Calculations on Heusler ZrCu2Al in Fm-3m with PBEsol yield a DOS within ~0.2 eV of EF of 0.317 states/eV per atom, a ⟨vF⟩ of 7.085 10⁵ m/s, a Voigt–Reuss–Hill shear modulus of 51.65 GPa, a Hill-averaged Young's modulus of 138.1 GPa, an elastic stiffness c11 of 186.1 GPa and an elastic stiffness c12 of 118.1 GPa.
With LDA, we obtain for a (111)-oriented slab of Th-Tl compound ThTl3 (roughly 11 Å in thickness, outermost Th sites occupied by La) (remark: doubtful) a DOS within ~0.2 eV of EF of 0.648 states/eV per atom.
Calculations on Cu in Fm-3m with PBEsol yield a DOS within ~0.2 eV of EF of 0.299 states/eV per atom, a ⟨vF⟩ of 10.85 10⁵ m/s, a ħω_p (directional average) of 9.075 eV and a direction-averaged resistivity scaling figure of merit (ρ0λ) of 6.516 10⁻¹⁶ Ω m². When it is measured, the plasma energy is 8.88 eV (Drude fit to measured dielectric function).
Calculations on delta′-NbN in P63/mmc with r2SCAN yield a DOS within ~0.2 eV of EF of 0.174 states/eV per atom, a ⟨vF⟩ of 4.572 10⁵ m/s, a ħω_p (directional average) of 3.089 eV, an in-plane Drude plasma frequency of 2.893 eV, a Drude ħω_p (c-axis component) of 3.447 eV and a direction-averaged resistivity scaling figure of merit (ρ0λ) of 25.21 10⁻¹⁶ Ω m². As measured, NbN (Fm-3m) has a plasma energy of 7.17 eV (film, 295 K, Drude-Lorentz fit to published optical spectra), a plasma energy of 9.15 eV (film, Drude-Lorentz fit to a published dielectric function) and a plasma energy of 10.6 eV (film, ellipsometry).
Calculations on B2 MgLi in Pm-3m with PBE yield a DOS within ~0.2 eV of EF of 0.412 states/eV per atom and a ⟨vF⟩ of 8.972 10⁵ m/s.
Calculations on the (111) surface of fluorite-type CoSi2 in Fm-3m (12.3 Å film) with optB88-vdW yield a DOS within ~0.2 eV of EF of 0.521 states/eV per atom.
Calculations on the tantalum hafnium carbide TaHfC2 in P-3m1 with LDA yield a DOS within ~0.2 eV of EF of 0.290 states/eV per atom, a ⟨vF⟩ of 6.060 10⁵ m/s, a Voigt–Reuss–Hill shear modulus of 173.4 GPa, a Hill-averaged Young's modulus of 431.6 GPa, an elastic stiffness c11 of 520.4 GPa and an elastic stiffness c12 of 141.6 GPa. In experiments on TaHfC2 (alloy, Fm-3m), the Young's modulus is 559.3 GPa.
With PBEsol, we obtain for Li in Im-3m a DOS within ~0.2 eV of EF of 0.481 states/eV per atom, a ⟨vF⟩ of 8.367 10⁵ m/s, a ħω_p (directional average) of 6.710 eV and a direction-averaged resistivity scaling figure of merit (ρ0λ) of 9.442 10⁻¹⁶ Ω m². When Li (Im-3m) is measured, the plasma energy is 6.4 eV (Drude fit to optical data).
With r2SCAN, we obtain for Au in Fm-3m (at 4 GPa) a DOS within ~0.2 eV of EF of 0.266 states/eV per atom, a ⟨vF⟩ of 14.32 10⁵ m/s, a ħω_p (directional average) of 9.250 eV and a direction-averaged resistivity scaling figure of merit (ρ0λ) of 8.377 10⁻¹⁶ Ω m². When Au (Fm-3m) at ambient pressure is measured, the plasma energy is 8.45 eV (Drude fit to optical data).
With PBE, we obtain for the Ta-Ni compound Ta3Ni in Pm-3m a DOS within ~0.2 eV of EF of 1.176 states/eV per atom and a ⟨vF⟩ of 3.519 10⁵ m/s.
With LDA, we obtain for A15 V3Sn a DOS within ~0.2 eV of EF of 1.534 states/eV per atom.
With WC, we obtain for the mercury aluminum carbide HgAl2C2 in P-3m1 a DOS within ~0.2 eV of EF of 0.172 states/eV per atom.
Calculations on the calcium tin germanide CaSn2Ge2 in P-3m1 with PBE+D3(BJ) yield a DOS within ~0.2 eV of EF of 0.281 states/eV per atom.
Calculations on the cobalt nickel germanide CoNiGe2 in P4/mmm with LDA yield a DOS within ~0.2 eV of EF of 0.733 states/eV per atom, a ⟨vF⟩ of 3.733 10⁵ m/s, a DOS spin polarization near EF of -17.61 % and a largest local spin magnetic moment μ_spin of 0.169 μB.
With r2SCAN, we obtain for fluorite-type CuAl2 in Fm-3m a DOS within ~0.2 eV of EF of 0.263 states/eV per atom and a ⟨vF⟩ of 11.94 10⁵ m/s.
With r2SCAN, we obtain for AlB2-type ZrB2 ((10-10)-plane biaxial strain: +1%, cell clamped out of plane) a DOS within ~0.2 eV of EF of 0.101 states/eV per atom, a strain-induced change in total energy of 3.949 meV atom⁻¹ and a mean in-plane normal stress in the tension-positive convention of 6.016 GPa.
With PBEsol, we obtain for TiFe in Pm-3m a DOS within ~0.2 eV of EF of 0.305 states/eV per atom, a ⟨vF⟩ of 4.604 10⁵ m/s, a Voigt–Reuss–Hill shear modulus of 101.0 GPa, a Hill-averaged Young's modulus of 261.2 GPa, an elastic stiffness c11 of 414.9 GPa and an elastic stiffness c12 of 107.9 GPa. In experiments on TiFe (Pm-3m), the C11 is 310 GPa (B2 (CsCl type), ultrasonic resonance and velocity) and the C12 is 86 GPa (B2 (CsCl type), ultrasonic resonance and velocity).
With PBE+D3(BJ), we obtain for the tantalum molybdenum sulfide TaMoS4 in Cm ((100) plane strained biaxially by +1.5%) a DOS within ~0.2 eV of EF of 0.433 states/eV per atom, a strain-induced change in total energy of 6.230 meV atom⁻¹ and a mean in-plane normal stress in the tension-positive convention of 3.771 GPa.
With LDA, we obtain for B2 TiRu in Pm-3m (+3% biaxial strain in the (110) plane) a DOS within ~0.2 eV of EF of 0.272 states/eV per atom, a ⟨vF⟩ of 6.855 10⁵ m/s, a ħω_p (directional average) of 4.802 eV and a direction-averaged resistivity scaling figure of merit (ρ0λ) of 14.85 10⁻¹⁶ Ω m².
Calculations on the Rh-Pt-Ag-Al compound RhPtAgAl3 in P4mm with PW91 yield a DOS within ~0.2 eV of EF of 0.351 states/eV per atom.
With LDA, we obtain for body-centered cubic Nb (at 20 GPa) a DOS within ~0.2 eV of EF of 1.325 states/eV per atom, a ⟨vF⟩ of 6.252 10⁵ m/s, a ħω_p (directional average) of 10.36 eV and a direction-averaged resistivity scaling figure of merit (ρ0λ) of 3.549 10⁻¹⁶ Ω m². In experiments on Nb (Im-3m) at ambient pressure, the plasma energy is 7.21 eV (from infrared Drude fit, optical) and the product of resistivity and mean free path is 3.72 10⁻¹⁶ Ω m² (the material constant of Mayadas et al.).
With PBE+rVV10L, we obtain for the tantalum tungsten molybdenum phosphide TaWMoP3 in P-6 a DOS within ~0.2 eV of EF of 0.332 states/eV per atom.
With r2SCAN+rVV10, we obtain for tetragonal LaC2 in I4/mmm a DOS within ~0.2 eV of EF of 0.318 states/eV per atom and a ⟨vF⟩ of 7.631 10⁵ m/s.
With r2SCAN, we obtain for the Rh-Cu-Al compound Rh2CuAl in Pmm2 a DOS within ~0.2 eV of EF of 0.518 states/eV per atom, a ⟨vF⟩ of 4.798 10⁵ m/s, a Voigt–Reuss–Hill shear modulus of 86.09 GPa, a Hill-averaged Young's modulus of 227.2 GPa, a ħω_p (directional average) of 5.590 eV and a direction-averaged resistivity scaling figure of merit (ρ0λ) of 9.500 10⁻¹⁶ Ω m².
Calculations on an ultrathin sheet of niobium sulfide NbS2 (bilayer, parallel stacking, S above a hollow site) with PBE+D3(BJ) yield a DOS within ~0.2 eV of EF of 0.849 states/eV per atom and a binding energy per unit area between the two layers of 0.527 J/m2.
With revPBE, we obtain for the Y-Ga compound YGa2 in P6/mmm a DOS within ~0.2 eV of EF of 0.395 states/eV per atom and a ⟨vF⟩ of 6.541 10⁵ m/s.
With PBE, we obtain for TaHfCN in P4/mmm a DOS within ~0.2 eV of EF of 0.314 states/eV per atom and a ⟨vF⟩ of 9.117 10⁵ m/s.
Calculations on δ′-Ti2N with r2SCAN yield a DOS within ~0.2 eV of EF of 0.420 states/eV per atom.
Calculations on C54 TiSi2 (+0.75% [010] uniaxial strain) with r2SCAN yield a DOS within ~0.2 eV of EF of 0.344 states/eV per atom, a ħω_p (directional average) of 5.333 eV, a direction-averaged resistivity scaling figure of merit (ρ0λ) of 11.97 10⁻¹⁶ Ω m², a strain-induced change in total energy of 0.752 meV atom⁻¹ and a stress along the uniaxial loading direction (positive for tension) of 2.340 GPa. Measurements on unstrained TiSi2 (Fddd) find a plasma energy of 4.2 eV (optical).
With r2SCAN, we obtain for body-centered cubic Sr a DOS within ~0.2 eV of EF of 1.455 states/eV per atom, a ⟨vF⟩ of 2.949 10⁵ m/s, a ħω_p (directional average) of 2.639 eV and a direction-averaged resistivity scaling figure of merit (ρ0λ) of 27.87 10⁻¹⁶ Ω m².
Calculations on the osmium oxide OsO2 in P42/mnm ((110) plane strained biaxially by -3%) with r2SCAN yield a DOS within ~0.2 eV of EF of 0.416 states/eV per atom, a ħω_p (directional average) of 3.651 eV, a direction-averaged resistivity scaling figure of merit (ρ0λ) of 14.95 10⁻¹⁶ Ω m², a strain-induced change in total energy of 51.87 meV atom⁻¹ and a mean in-plane normal stress in the tension-positive convention of -27.62 GPa.
Calculations on LiAg2Al in P4/mmm (+1.5% biaxial strain in the (001) plane) with PBE+SOC yield a DOS within ~0.2 eV of EF of 0.261 states/eV per atom and a ⟨vF⟩ of 11.85 10⁵ m/s.